Simulation summary

Task: estimate the PBEsol result for SiO2 (silica) (P1).
Answer: atomic volume 17.3 A^3/atom
In the lab, SiO2 (P1) shows a volume of 14.74 Å³/atom (diffraction).

Task: estimate the r2SCAN+rVV10 result for the (010) surface of Gd2IrTe (Cmcm).
Answer: surface energy γ 0.34 J/m^2

Task: estimate the r²SCAN result for NbMnSb (F-43m).
Answer: shear modulus 70.2 GPa, tensile modulus 174 GPa, Poisson's ratio σ 0.24, ρ_calc 7.96 g cm⁻³, bulk modulus B 110 GPa and elastic anisotropy index Aᵁ 0.00

Task: estimate the r²SCAN result for Sc4RhPd5 (C2/m).
Answer: bandwidth of hyperbolic dispersion 0.00 eV and ⟨ε_2^inter⟩ (800–2500 nm) 38

Task: estimate the r²SCAN result for Sr2Zn7Si (P-4m2).
Answer: real part ε_1 of the complex permittivity for 633 nm light -5.3 and imaginary dielectric function ε_2(633 nm) 20

Task: estimate the r²SCAN result for RhIrP6 (C2/m).
Answer: reflectivity (450 nm) 45 %, reflectivity (550 nm) 41 %, reflectivity (633 nm) 39 % and reflectivity (650 nm) 38 %

Task: estimate the r2SCAN+U+rVV10 shifted to the HSE06 gap result for KNaFe2Cl8 (C2/m).
Answer: optical absorption edge at 1 μm⁻¹ (direct transitions only) 3.74 eV, theoretical absorption onset relative to the band gap 0.07 eV, optical absorption edge at 10 μm⁻¹ (direct transitions only) 3.88 eV, direct-transition absorption coefficient α(589 nm) 0.00 per μm and maximum theoretical PV efficiency for a 0.5-micrometer-thick absorber (direct absorption only) 0.4 %

Task: estimate the r²SCAN result for Y2Au2Al3 (C2/m).
Answer: density of states at the Fermi energy 0.30 per eV per atom